Values from experiment

In the laboratory, Ba4Y2Cu6O13 (Pmmm, 25 atoms per cell, diffraction) shows a unit cell volume of 350.5 Å³.
In the laboratory, Gd2Zr2O7 (cubic pyrochlore, Fd-3m, Z = 8, ceramic, X-ray diffraction) shows a unit cell volume of 1166 Å³.